Computed values

Within r²SCAN+SOC, K2PdSb2 (Cmcm) is found to have an E$_g$ (r2SCAN+SOC) of 0.84 eV.
Ge$_3$Y$_5$ (P6$_3$/mcm) was studied in r²SCAN+rVV10, where its elongation of the equilibrium morphology equals 1, its ECS flatness equals 1.21, its dominant facet family's share of the equilibrium crystal shape (ECS) area equals 31 %, its mean surface energy of the equilibrium morphology equals 1.449 J/m2, its 5 nm particle formation energy equals -0.670 eV atom⁻¹ and its sphericity Ψ of the equilibrium particle shape equals 0.97.
GaY$_2$Zn$_7$ (P$\bar{4}$m2) was studied in r²SCAN, where its DOS(E$_F$) equals 0.45 per eV per atom.
RbHP2O6 (C2/c) was studied in r²SCAN, where its energy above hull (E$_{hull}$) equals 0.0 meV/atom, its E$_{coh}$ equals 4.86 eV atom⁻¹ and its theoretical density equals 2.77 g/cc.
Ti3C2P (P63/mmc) was studied in GGA-PBEsol, where its calculated bandgap energy equals 0.0 eV.
Within HSE, SrCd2PtPb (I4mm) (on the lattice of SrMg2PtPb) is found to have a lowest optical phonon frequency at Γ (imaginary shown as negative) of 40.06 cm-1.
Within r²SCAN, FeV$_4$W (P4/mmm) is found to have a V 3d PDOS at E$_F$ (states/eV/V atom) of 0.68, a W 5d PDOS at E$_F$ (states/eV/W atom) of 0.57 and a Fe 3d PDOS at E$_F$ (states/eV/Fe atom) of 0.22.
O$_6$S$_2$Sr (R$\bar{3}$) was studied in HSE, where its calculated minimum direct energy gap equals 6.98 eV.
AsHf$_7$O$_{16}$ (P1) was studied in r²SCAN, where its average volume per atom equals 12 Å^3/atom.
Nd$_4$Se$_5$Te (P2$_1$/m) was studied in r²SCAN+rVV10, where its shear modulus equals 34 GPa and its tensile modulus equals 87 GPa.
CsIr$_2$Sb$_2$ (I4/mmm) was studied in r²SCAN+rVV10, where its Sb 5p orbital occupancy per atom equals 3.5 and its E$_F$-referenced center of mass of the occupied Sb 5p partial DOS equals -3.94 eV.
CdMg$_2$Se$_4$Zn (I$\bar{4}$2m) was studied in a hybrid's calculation of manganese's light (HSE06 ΔSCF on r²SCAN+U's structure, scaled to measurement), where its Mn²⁺ emission energy equals 2.205 eV.
Within HSE06+SOC, electrons in galena (PbS) (Fm-3m) is found to have a thermoelectric power at 300 K and a carrier density of 1e+18 cm⁻³ of -312 uV/K, a thermoelectric power at 300 K and a carrier density of 1e+19 cm⁻³ of -142 uV/K and a thermoelectric power at 300 K and a carrier density of 1e+20 cm⁻³ of -52 uV/K.
Within HSE, VCo3Al2 (P4/mmm) (+1.2% uniaxial strain along [001]) is found to have an electronic density of states near the Fermi level (within about 0.2 eV) of 0.345 states/eV per atom, a spin polarisation near the Fermi level of 38.35 % and a largest atomic spin magnetic moment of 1.555 μ_B.
Within r²SCAN+rVV10, Au$_2$RbSe$_2$Tl (Amm2) is found to have a K of 18.8 GPa.
Within HSE, Nb$_3$W$_4$ (R3m) is found to have an average volume per atom of 17 Å^3/atom.
Within r²SCAN+DMFT at 600 K with a fixed double counting, paramagnetic, from the conductivity under 0.5 eV, MnFeGa (Pnma) is found to have a plasma energy from the DMFT conductivity integrated up to 0.5 eV of 3.64 eV.
Within r²SCAN, N$_5$Sc$_4$Ti (I4/mmm) is found to have an average Sc Bader charge of 1.85 e, an average Ti Bader charge of 1.92 e and an average N Bader charge of -1.87 e.
C$_{14}$H$_8$MnN$_8$ (C2/c) was studied in HSE, where its calculated minimum direct energy gap equals 3.18 eV.
Within r²SCAN+rVV10 with HSE06 band edges, interstitial hydrogen (H$_\text{i}$) in BiSe$_2$ (C2/m) (under the most favorable growth conditions for the defect) is found to have a charge-state +1 formation energy (E$_F$ at the VB maximum) of 0.64 eV and a charge-state -1 formation energy (E$_F$ at the VB maximum) of 1.78 eV.
Within r²SCAN+rVV10, an AsClSr$_2$(0001) slab (R$\bar{3}$m) is found to have an E$_{vac}$ − E$_{VBM}$ of 3.9 eV.
Ni$_2$NpRb$_2$S$_4$ (C2/m) was studied in r²SCAN, where its N(E$_F$) including spin-orbit coupling equals 0.44 per eV per atom.
BeNaP (P6$_3$/mmc) was studied in r²SCAN+rVV10, where its shear modulus equals 45 GPa and its tensile modulus equals 106 GPa.
IrPdSi (Pnma) was studied in r²SCAN, where its plasma frequency ω$_p$ equals 3.92 eV, its √⟨v_F²⟩ equals 3.88 ×10⁵ m/s, its interconnect figure of merit ρλ equals 13.7 ×10⁻¹⁶ Ω m², its lowest free-carrier plasma energy equals 2.75 eV, its largest principal plasma frequency equals 4.77 eV and its ρ$_{0λ}$ along the best axis equals 9.60 ×10⁻¹⁶ Ω m².